{"compound": "Rh/BeTe (110) interface", "method": "r²SCAN", "interfacial energy σ [J/m²]": 0.573}
{"compound": "monoclinic TeSe2", "space_group": "C2", "method": "HSE06 + spin-orbit coupling", "Seebeck coefficient α at 600 K without doping [uV/K]": -109, "Seebeck coefficient α at 900 K without doping [uV/K]": 22}
{"compound": "triclinic copper vanadium oxide Cu5V2O10", "space_group": "P-1", "method": "r²SCAN+U", "elastic shear modulus [GPa]": 36, "elastic modulus (E) [GPa]": 92}
{"compound": "vacancy-ordered double perovskite cesium hexaiodostannate(IV)", "system": "electron carriers", "method": "HSE06 + spin-orbit coupling", "Seebeck coefficient α for a doping density of 1e+18/cm³ at 900 K [uV/K]": -307, "Seebeck coefficient α for a doping density of 1e+19/cm³ at 900 K [uV/K]": -276, "Seebeck coefficient α for a doping density of 1e+20/cm³ at 900 K [uV/K]": -117}
{"compound": "triclinic C10H14O4Pt", "space_group": "P-1", "system": "at 2 GPa", "method": "rVV10", "V/N [Å³ per atom]": 8.3, "measured": "C10H14O4Pt (P-1) at ambient pressure: volume 9.54 Å³/atom (200 K, diffraction)"}
{"compound": "tetragonal BaSr2Mg2 intermetallic", "space_group": "P4/mbm", "method": "r²SCAN", "width of the hyperbolic region [eV]": 0.00, "average interband contribution to Im(ε) in the 800–2500 nm range": 31}
{"compound": "Cr2AuSe4", "space_group": "Fd-3m", "system": "spins up-up-down-down", "method": "HSE06", "largest on-site spin moment [Bohr magnetons]": 2.867, "total energy with respect to the solution started from parallel spins [meV per Cr atom]": 101.1}
{"compound": "rhombohedral potassium lithium arsenide KLi2As", "space_group": "R-3m", "method": "vdW-DF2", "harmonic mean of the directional hole effective masses [m_e]": 0.309, "GH [GPa]": 13.86, "Hill-averaged Young's modulus [GPa]": 33.77, "second-order elastic constant C11 [GPa]": 70.73, "second-order elastic constant C12 [GPa]": 11.24}